DFT results

Task: estimate the r²SCAN result for Cd5OS4 (I-4m2, no. 119).
Answer: ΔE_hull 48 meV/atom, energy of cohesion 2.85 eV atom⁻¹ and crystallographic density D_x 5.07 g/cm3

Q: What does HSE give for CuRuF7 (Imma, no. 74)?
A: The theoretical bandgap energy is 3.06 eV.

Task: estimate the HSE result for N replacing Se in Ga2SiSe (I-42d, no. 122).
Answer: charge-state transition level (0/-) referenced to the VBM 0.03 eV and charge-state transition level (0/-) under the CBM 1.72 eV

Q: What does HSE06+SOC give for electrons in the conduction band of SrGa2Se4 (Cccm, no. 66)?
A: The peak thermoelectric power factor per relaxation time at room temperature for a thermopower magnitude of 100 μV/K or more is 2.4 ×10¹⁰ W/(m K² s) and the peak thermoelectric power factor per relaxation time at 600 K for a thermopower magnitude of 100 μV/K or more is 13 ×10¹⁰ W/(m K² s).

Q: What does r²SCAN give for LaPdAu2 (Cmcm)?
A: The elastic stiffness C11 is 139 GPa, the elastic stiffness C12 is 83.9 GPa, the elastic stiffness C13 is 103 GPa, the elastic stiffness C22 is 147 GPa, the elastic stiffness C23 is 86.9 GPa and the elastic stiffness C33 is 138 GPa.

Task: estimate the PET-OMAD-S (machine-learned potential) result for VRu2Si (P4/mmm, no. 123).
Answer: bulk modulus 266 GPa

Task: estimate the r²SCAN result for the Zr3ZnIn2 (103) surface (P4/mmm, no. 123) (Zr-terminated, with ZrZnIn2 beneath).
Answer: isotropic part of the surface stress tensor (positive for tension) 1.7 N/m

Task: estimate the GGA-PBEsol result for a neutral Li vacancy in tavorite LiFeSO4F (P-1) (32-atom cell) (remark: doubtful).
Answer: net spin magnetisation per cell 0.044 μ_B and maximum site-projected spin moment 3.582 μ_B

Q: What does r²SCAN give for D022 TaAl3 (I4/mmm, no. 139)?
A: The g(E_F) is 0.16 per eV per atom.

Q: What does r²SCAN give for CuMnSe2 (P-4m2, no. 115)?
A: The unscreened free-carrier plasma energy ħω_p is 3.51 eV, the lowest of the three principal unscreened plasma energies is 3.24 eV, the lowest plasmon energy is 1.68 eV, the width of the transparency window above the plasmon is 0.61 eV, the α_s (opaque sample) is 59 % and the luminous transmittance T_lum for a 10 nm thin film is 85 %.

Task: estimate the r²SCAN result for full-Heusler LuPd2Sn.
Answer: pressure dependence ∂ν_i/∂P of the highest-frequency vibration 2.1 cm-1/GPa, mode Grüneisen parameter γ of the highest optical phonon 2.00, minimum of −∂ln ω_i/∂ln V over modes with ω_i ≥ 50 cm-1 2.0 and bulk modulus B 128 GPa

Task: estimate the HSE result for HfPbO4 (I41/a, no. 88).
Answer: theoretical bandgap energy 2.84 eV

Task: estimate the GAM result for the TlMnAsI6 (11-20) surface (P312, no. 149) (3.7 Å film).
Answer: E_vac − E_VBM 5.80 eV

Q: What does r2SCAN+rVV10 give for the AlOCl/WSi2N4 vdW heterojunction?
A: The interlayer binding energy per unit area is 15.4 meV/Å², the interlayer spacing is 3.26 angstrom and the potential step due to the interface dipole is -0.0278 eV.

Task: estimate the r²SCAN result for Cs2K2O (Cmcm, no. 63).
Answer: crystallographic density D_x 2.40 g/cm3 and energy of cohesion 1.75 eV atom⁻¹

Task: estimate the r2SCAN+rVV10 result for Re2NS2Cl11 (C2/c).
Answer: E_f -0.63 eV atom⁻¹

Q: What does r2SCAN+U give for Ac2FeRhO6 (P21/c, no. 14)?
A: The absolute value of the spin moment μ_S at the Fe site (SOC included) is 3.91 μ_B.

Q: What does r²SCAN give for HfPt4Zn2In (P4/mmm, no. 123)?
A: The average imaginary part of the interband relative permittivity (800–2500 nm) is 22.

Q: What does r²SCAN give for KHC4O4Cl2 (P1, no. 1)?
A: The cell volume per atom is 14.7 Å³/atom.
When it is measured, the volume is 14.36 Å³/atom (170 K, diffraction).

Task: estimate the r²SCAN result for Zr3AgZn2 (P4/mmm, no. 123).
Answer: bulk resistivity times mean free path along the axis where the product is largest 25.6 ×10⁻¹⁶ Ω m²

Task: estimate the GGA-PBEsol result for FeRuAlP (Pmm2) (1 + 1 superlattice).
Answer: magnetization M 0.18 Bohr magnetons per atom

Q: What does r²SCAN give for CaLa6In5 (Immm, no. 71)?
A: The absorptive part of the interband relative permittivity at 3 eV is 11 and the absorptive part of the interband relative permittivity at 5 eV is 6.9.

Q: What does PET-OMat-S (machine-learned potential) give for Zr5BSn3 (P63/mcm) (-0.5% uniaxial strain along [1-100])?
A: The E(ε) − E(0) is 0.319 meV/atom and the σ (uniaxial, tension positive) is -0.968 GPa.

Q: What does r2SCAN+rVV10 with HSE06 band edges give for tetragonal ZrSiO4(100) covered by cubic Mo(110), coincidence cell 4 (remark: this method failed a lab check: a barrier's change between two metals on one substrate)?
A: The barrier height Φ_Bn is 1.82 eV and the barrier height Φ_Bp is 4.67 eV.

Q: What does r2SCAN+rVV10 with HSE06 band edges give for tetragonal Cu2CdGeSe4(001) covered by tetragonal FeNi(001) (remark: this method failed a lab check: a barrier's change between two metals on one substrate)?
A: The barrier height Φ_Bn is 0.35 eV and the barrier height Φ_Bp is 0.47 eV.

Task: estimate the r2SCAN+rVV10 result for Rb2MgU2S6 (C2/m).
Answer: S 3p-band center vs. E_F (occupied states) -3.20 eV

Q: What does r2SCAN and PBEsol+U give for MnScAlS4 (Imma, no. 74)?
A: The wavenumber ν̃ of the most intense IR line is 363 cm^-1, the maximum IR mode intensity is 813 km/mol, the sum of IR intensities is 4693 km/mol and the ω_LO,max is 460 cm^-1.

Task: estimate the r2SCAN+rVV10 result for Sr3AlP3 (Pnma, no. 62) (at 600 K).
Answer: median velocity of phonons carrying heat along the worst-conducting direction 2.1 km s⁻¹ and median phonon lifetime (heat-carrying modes, minimum-κ direction) 8.3 ps

Task: estimate the PBEsol+DMFT result for CoPt2 (Immm, no. 71).
Answer: largest screened d-shell local moment in the paramagnetic phase 1.418 μ_B, maximum equal-time d-shell moment 1.856 μ_B and quasiparticle mass enhancement 2.526

Task: estimate the r²SCAN result for Mn3Al5 (I4/mmm, no. 139).
Answer: maximum magnetic moment on an individual atom 3.16 μ_B, magnetization 0.29 T, absolute value of the spin polarization at E_F 24 % and energy of the lowest non-ferromagnetic order relative to the ferromagnetic state -41 meV per magnetic atom

Task: estimate the r2SCAN+U result for BiFeO3 (R3m, no. 160).
Answer: average Bi Bader charge 1.91 e, average Fe Bader charge 1.91 e and average O Bader charge -1.27 e

Q: What does r2SCAN+rVV10 give for C6H7Cl2N (P-1, no. 2)?
A: The electron effective mass in a direction tilted 14 degrees from the a axis is 3.2 m0, the m_e* at 24° from [10−1] is 5.7 m0 and the electron effective mass at 10° from the normal to the ac plane is 20 m0.